{"compound": "orthorhombic AgPdRhTa", "space_group": "Pmmm", "method": "PBEsol", "remark": "without LO-TO splitting", "highest zone-center phonon [cm-1]": 226}
{"compound": "cubic CdNY3", "space_group": "Pm-3m", "method": "HSE06", "remark": "without LO-TO splitting", "highest zone-center phonon [cm-1]": 343}
{"compound": "triclinic C8H12O4", "space_group": "P-1", "system": "6 GPa", "method": "r²SCAN+D3(BJ)", "remark": "without LO-TO splitting", "highest zone-center phonon [cm-1]": 3611}
{"compound": "Sr3In2O6", "space_group": "I4/mmm", "method": "r²SCAN", "remark": "has imaginary modes; without LO-TO splitting", "highest zone-center phonon [cm-1]": 621}
{"compound": "L10 NiPt", "space_group": "P4/mmm", "method": "EAM (force field)", "remark": "without LO-TO splitting", "highest zone-center phonon [cm-1]": 245}
{"compound": "tetragonal In2PbSn", "space_group": "I-4m2", "system": "-2% axial strain in the [010] direction", "method": "PET-OMAD-S (machine-learned potential)", "remark": "doubtful: it relaxed to a cell whose proportions differ from the given one's by over 8%; without LO-TO splitting", "highest zone-center phonon [cm-1]": 91}
{"compound": "HfTaIr2", "space_group": "Pm", "method": "PBEsol", "remark": "without LO-TO splitting", "highest zone-center phonon [cm-1]": 183}
{"compound": "monoclinic ClCo2H3O3", "space_group": "C2/m", "method": "r²SCAN+U", "remark": "without LO-TO splitting", "highest zone-center phonon [cm-1]": 3722}
{"compound": "monoclinic La2O7Zr2", "space_group": "C2/m", "method": "r²SCAN", "remark": "without LO-TO splitting", "highest zone-center phonon [cm-1]": 776}
{"compound": "monoclinic Ag4CsKRb2S4", "space_group": "C2/m", "system": "(100) in-plane biaxial strain of -1%", "method": "HSE06", "remark": "without LO-TO splitting", "highest zone-center phonon [cm-1]": 282}
{"compound": "hexagonal Nb2Ni", "space_group": "P6_3/mmc", "method": "HSE06", "remark": "without LO-TO splitting", "highest zone-center phonon [cm-1]": 223}
{"compound": "cubic AsPdY", "space_group": "F-43m", "method": "r²SCAN", "remark": "without LO-TO splitting", "highest zone-center phonon [cm-1]": 186}
{"compound": "monoclinic Ge2HfN8Si3", "space_group": "Cc", "method": "r²SCAN", "remark": "without LO-TO splitting", "highest zone-center phonon [cm-1]": 1027}
{"compound": "Sc2ZnO4", "space_group": "R3m", "method": "rigid-ion Morse (force field)", "remark": "without LO-TO splitting", "highest zone-center phonon [cm-1]": 882}
{"compound": "monoclinic AuBaNaSeTe", "space_group": "P2", "system": "-2.4% axial strain in the [010] direction", "method": "PBEsol", "remark": "without LO-TO splitting", "highest zone-center phonon [cm-1]": 226}
{"compound": "cubic MgNTi3", "space_group": "Pm-3m", "method": "r²SCAN", "remark": "without LO-TO splitting", "highest zone-center phonon [cm-1]": 602}
{"compound": "double perovskite Ba2O6UZn", "system": "(001) in-plane biaxial strain of +1.5%", "method": "r²SCAN", "remark": "without LO-TO splitting", "highest zone-center phonon [cm-1]": 736, "measured": "unstrained Ba2O6UZn (Fm-3m): highest zone-centre phonon 762 cm⁻¹ (powder, Raman)"}
{"compound": "rhombohedral HfLi2O6W", "space_group": "R-3", "method": "HSE06", "remark": "without LO-TO splitting", "highest zone-center phonon [cm-1]": 922}
{"compound": "Sr3NbSn2O9", "space_group": "P-3m1", "method": "PBEsol", "remark": "without LO-TO splitting", "highest zone-center phonon [cm-1]": 687}
{"compound": "β-O9P2Zr2", "method": "r²SCAN", "remark": "without LO-TO splitting", "highest zone-center phonon [cm-1]": 1287}
{"compound": "Zr6Ti4CuAg", "space_group": "I4/mmm", "method": "PET-MAD-S 1.6 (machine-learned potential)", "remark": "without LO-TO splitting", "highest zone-center phonon [cm-1]": 209}
{"compound": "NpWO6", "space_group": "Pc", "method": "r²SCAN+U", "remark": "without LO-TO splitting", "highest zone-center phonon [cm-1]": 1020}
{"compound": "cubic Cu6O8Si", "space_group": "F-43m", "method": "MACE-MPA-0 (machine-learned potential)", "remark": "without LO-TO splitting", "highest zone-center phonon [cm-1]": 770}
{"compound": "orthorhombic PbS2Zn", "space_group": "Pmn2_1", "method": "r²SCAN+rVV10", "remark": "without LO-TO splitting", "highest zone-center phonon [cm-1]": 347}